At the r²SCAN+U level, InMoO4 in No. 15 shows a highest phonon frequency of 819 cm-1, a highest longitudinal phonon frequency at gamma of 789 cm-1, a mean phonon frequency of 364 cm-1, a Debye temperature of the mean phonon frequency of 698 K, a widest phonon gap of 10 cm-1 and a zero point energy of 67.6 meV/atom.
At the r²SCAN level, BiIn2TaO8 in Cmmm shows a highest phonon frequency of 796 cm-1, a mean phonon frequency of 337 cm-1, a Debye temperature of the mean phonon frequency of 647 K, a widest phonon gap of 31 cm-1, a zero point energy of 62.7 meV/atom and an isochoric specific heat at 298 K of 0.313 J/(g K).
At the r²SCAN level, K2Ta4O11 in R-3c shows a highest phonon frequency of 900 cm-1, a mean phonon frequency of 357 cm-1, a Debye temperature of the mean phonon frequency of 685 K, a widest phonon gap of 47 cm-1, a zero point energy of 66.4 meV/atom and an isochoric specific heat at 298 K of 0.331 J/(g K).
At the r²SCAN level, spinel MnCr2S4 in No. 227 shows a highest phonon frequency of 382 cm-1, a highest longitudinal phonon frequency at gamma of 378 cm-1, a mean phonon frequency of 245 cm-1, a Debye temperature of the mean phonon frequency of 471 K, a widest phonon gap of 0 cm-1 and a zero point energy of 45.7 meV/atom.
According to r²SCAN, Gd3Ga5O12 garnet has a highest phonon frequency of 735 cm-1, a mean phonon frequency of 353 cm-1, a Debye temperature of the mean phonon frequency of 678 K, a widest phonon gap of 16 cm-1, a zero point energy of 65.7 meV/atom and an isochoric specific heat at 298 K of 0.379 J/(g K). In the lab, it shows a Debye temperature of 520 K.
At the r²SCAN level, Eu5Si3H in I422 shows a highest phonon frequency of 873 cm-1.
At the r²SCAN+rVV10 level, SrCa2Se3 in No. 164 shows a highest phonon frequency of 259 cm-1, a highest longitudinal phonon frequency at gamma of 259 cm-1, a mean phonon frequency of 143 cm-1, a Debye temperature of the mean phonon frequency of 274 K, a widest phonon gap of 0 cm-1 and a zero point energy of 26.5 meV/atom.
At the r²SCAN level, GaAl2N3 in No. 9 shows a highest phonon frequency of 866 cm-1, a highest longitudinal phonon frequency at gamma of 866 cm-1, a mean phonon frequency of 495 cm-1, a Debye temperature of the mean phonon frequency of 950 K, a widest phonon gap of 49 cm-1 and a zero point energy of 92.1 meV/atom.
According to r²SCAN, Sr2CaNbO6 in No. 12 (remark: has imaginary modes; may be too low, without LO-TO splitting) has a highest phonon frequency of 745 cm-1.
At the r²SCAN level, RbGd3F10 in No. 186 shows a highest phonon frequency of 524 cm-1, a mean phonon frequency of 230 cm-1, a Debye temperature of the mean phonon frequency of 441 K, a widest phonon gap of 22 cm-1, a zero point energy of 42.8 meV/atom and an isochoric specific heat at 298 K of 0.414 J/(g K).
According to r²SCAN, DyBi2O4I in No. 123 has a highest phonon frequency of 566 cm-1, a mean phonon frequency of 245 cm-1, a Debye temperature of the mean phonon frequency of 469 K, a widest phonon gap of 0 cm-1, a zero point energy of 45.5 meV/atom and an isochoric specific heat at 298 K of 0.223 J/(g K).
At the r²SCAN+rVV10 level, BaAg2SnSe4 in I222 shows a highest phonon frequency of 249 cm-1, a highest longitudinal phonon frequency at gamma of 249 cm-1, a mean phonon frequency of 112 cm-1, a Debye temperature of the mean phonon frequency of 215 K, a widest phonon gap of 31 cm-1 and a zero point energy of 20.9 meV/atom. Measurements on it find a Debye temperature of 160 K (polycrystal, calorimetric, Cp/T against T^2).